DFT results

* trigonal LiRhS2 in P-3m1, trigonal: r2SCAN average volume per atom 15.8 Å³ per atom
* Y2Co2GeC in Immm: r2SCAN ΔEf -0.48 eV atom⁻¹
* ZrTe5 in Cmcm: r2SCAN+D3(BJ) lattice parameter a 4.024 angstrom, unit-cell parameter b 14.77 angstrom, lattice parameter c 13.65 angstrom, density 5.969 g cm⁻³, nearest-neighbor distance averaged over all atoms 2.884 angstrom, average interlayer spacing 7.386 angstrom [experimental value: a = 3.98, b = 14.5, c = 13.72 Å (orthorhombic Cmcm, earlier experimental structure determination, on the paper's own axes), density 6.102 g/cm³ (X-ray lattice constants)]
* hcp Li: PBEsol bulk modulus 14 GPa [experimental value: Li (Im-3m): bulk modulus 12.1 GPa]
* SrPd5 in P6/mmm: r2SCAN, from the optical spectrum Drude plasma energy ħω_p 4.65 eV
* InN, +2.4% equibiaxial strain in (0001): TPSS average volume per atom 16.4 Å³ per atom [experimental value: unstrained InN (P63mc): volume 15.39 Å³/atom (diffraction)]
* alpha-Sc, at p = 4.5 GPa: PBEsol phonon-limited in-plane resistivity ρab at room temperature 59.74 μΩ cm, c-axis ρe-ph at room temperature 23.22 μΩ cm, EPC constant λ 0.546, electron MFP at room temperature 2.267 nm [experimental value: Sc (α, P63/mmc) at ambient pressure: resistivity 26.9 μΩ cm (single crystal, along c, 298 K); Sc (α, hcp (A3), P63/mmc) at ambient pressure: resistivity 64.2 μΩ cm (in the basal plane, 298 K)]
* tetragonal TiVN in P4/nmm, tetragonal: r2SCAN density 5.69 g cm⁻³, cohesive energy of the solid 6.06 eV atom⁻¹, total density of states (TDOS) at EF 0.43 per eV per atom
* Al3P2As in P3m1: GFN1-xTB (tight binding) bulk modulus 69 GPa
* NbTcB in Cmcm: r2SCAN density 9.01 g cm⁻³, E_compound − E_competing phases 108 meV/atom, cohesive energy of the solid 6.82 eV atom⁻¹, total density of states (TDOS) at EF 0.68 per eV per atom
* C3H4O2Se in P-1: r2SCAN+rVV10 density 2.25 g cm⁻³, E_compound − E_competing phases 289 meV/atom, cohesive energy of the solid 4.44 eV atom⁻¹
* elpasolite Rb2NaErF6: r2SCAN ΔEf -3.62 eV atom⁻¹